[r2SCAN meta-GGA] RbIO₂F₂ in Pca2₁, no. 29: enthalpy of formation = -1.55 eV atom⁻¹; vs lab value: formation enthalpy = -1.512 eV/atom (298 K, solution calorimetry)